[r2SCAN+rVV10] Ba2(CN2)Cl2 (C2/m): electron DOS effective mass = 0.67 mₑ, conduction band effective density of states N_c at room temperature = 1.4e+19 cm⁻³, energy of the next conduction band above the lowest one = 0.53 eV, hole effective mass = 9.4 mₑ, hole density-of-states effective mass = 18 mₑ, effective density of states at the valence band edge at room temperature = 2e+21 cm⁻³
[r²SCAN] V3B4 (Immm), -1.5% [001] uniaxial strain: atomic volume = 8.4 Å^3/atom [observed: unstrained V3B4 (Immm): volume 8.52 Å³/atom (diffraction)]
[r²SCAN] substitutional C on the Si site at the GaP/Si(001) interface, 1.69×10¹⁴ cm⁻²: energy on the substitutional site in the interior of Si relative to the main interface site = 0.36 eV, relative energy (Si site in the 7th atomic layer of Si vs. main interface site) = 0.36 eV, relative energy (Si site in the 3rd Si atomic layer vs. main interface site) = 0.43 eV, energy at the substitutional site in the second Si atomic layer relative to the main interface site = 0.00 eV, energy on the substitutional site in the first atomic layer of Si relative to the main interface site = 1.27 eV
[r2SCAN+rVV10] RhNiIn2 (P4/mmm): atomic volume = 15.7 Å^3/atom
[r2SCAN+rVV10] TbMgSb (P4/nmm): modulus of rigidity (G) = 32 GPa, Young modulus = 78 GPa
[r2SCAN+rVV10] La9Sb5O5 (P4/n): average Bader charge of La = 1.75 e, average Bader charge of Sb = -1.75 e, average Bader charge of O = -1.39 e
[r²SCAN] NpCuPO (P4/nmm): net spin moment = 0.00 μB per atom
[r²SCAN] aluminum oxyfluoride (AlOF) (Pnma), 300 K: a-axis phonon thermal conductivity κ_ph = 6.8 W/m-K, lattice thermal conductivity along the b axis = 5.3 W/m-K, lattice thermal conductivity along the c axis = 5.8 W/m-K